compound  space group  system  functional  result  measured
β-MoGe2  I4/mmm  -2.4% biaxial strain in the (100) plane  WC  cell volume per atom 14 Å^3/atom  unstrained MoGe2 (Pnma): volume = 15.65 Å³/atom (diffraction)
Ca1 Cu1 S1 Te2 Y1  Cmcm  -  DFT-r2SCAN  highest polar LO phonon frequency 273 cm⁻¹  -